{"compound": "L11 NiCu", "method": "PBEsol", "atomic volume [Å3/atom]": 11}
{"compound": "Mg3NiZnSn3", "space_group": "#8", "method": "r2SCAN", "atomic volume [Å3/atom]": 22}
{"compound": "RaPtI6", "space_group": "#84", "method": "r2SCAN+rVV10", "atomic volume [Å3/atom]": 41}
{"compound": "Fe3RhPd2", "space_group": "#25", "method": "r2SCAN", "atomic volume [Å3/atom]": 14}
{"compound": "tetragonal Pt2Si", "system": "at p = 1.5 GPa", "method": "SevenNet-l3i5 (machine-learned potential)", "remark": "doubtful: this method may have relaxed the cell to another structure than the given one", "atomic volume [Å3/atom]": 16, "observed": "Pt2Si (I4/mmm) at ambient pressure: volume 15.49 Å³/atom (diffraction)"}
{"compound": "MgBe7", "space_group": "#187", "method": "PBEsol", "atomic volume [Å3/atom]": 10}
{"compound": "K2GeCl6", "space_group": "#164", "method": "r2SCAN+rVV10", "atomic volume [Å3/atom]": 25}
{"compound": "Tl2TiO3", "space_group": "Pnma", "method": "r2SCAN+rVV10", "atomic volume [Å3/atom]": 19}